{"compound": "GeBiSbTe4", "space_group": "R3m", "system": "2D sheet, 2 layers", "method": "optB88-vdW", "cleavage energy [J/m2]": 0.4}
{"compound": "Fe6Rh2N", "space_group": "Cmmm", "method": "DFT-r2SCAN", "density [g/cm³]": 8.50, "cohesive energy [eV/atom]": 4.84, "states at Fermi level [per eV per atom]": 0.589}
{"compound": "Eu3HSCl5", "space_group": "Cm", "method": "r²SCAN+rVV10", "net moment [μB/atom]": 2.1}
{"compound": "WMoCGe", "space_group": "P3m1", "method": "DFT-PBEsol", "density [g/cm³]": 11.86, "mean distance to the nearest neighbour [Å]": 2.293, "lattice constant a [Å]": 2.986, "lattice constant c [Å]": 6.608, "mean distance from the Ge site to its 6 nearest neighbours [Å]": 2.589}
{"compound": "HfZrCu", "space_group": "P4/nmm", "method": "isotropic Eliashberg theory in r²SCAN", "superconducting temperature by isotropic Eliashberg theory [K]": 0.0}
{"compound": "double perovskite calcium magnesium tungstate", "method": "r²SCAN+rVV10", "density [g/cm³]": 5.57, "energy above competing phases [meV/atom]": -33, "cohesive energy [eV/atom]": 6.24}
{"compound": "Li2MnF4", "space_group": "Pc", "method": "DFT-PBE", "energy of formation [eV/atom]": -2.6}
{"compound": "cubic strontium dichloride", "system": "+1% biaxial strain in the (001) plane", "method": "DFT (LDA)", "lowest optical phonon at the zone centre (negative if imaginary) [cm⁻¹]": 154.9}
{"compound": "Na2GeB3", "space_group": "R-3m", "method": "r²SCAN+rVV10", "net moment [μB/atom]": 0.0}
{"compound": "RbBF4", "space_group": "P4/n", "method": "an optimally tuned hybrid with spin-orbit coupling", "theoretical band gap [eV]": 14.3}
{"compound": "Rb2PdC2", "space_group": "Pbcn", "method": "r²SCAN+rVV10", "volume [Å³/atom]": 26, "measured": "Rb2PdC2 (P-3m1): volume = 26.30 Å³/atom (diffraction)"}
{"compound": "B1 magnesium monosulfide", "system": "at 10 GPa", "method": "PW91", "theoretical band gap [eV]": 3.0}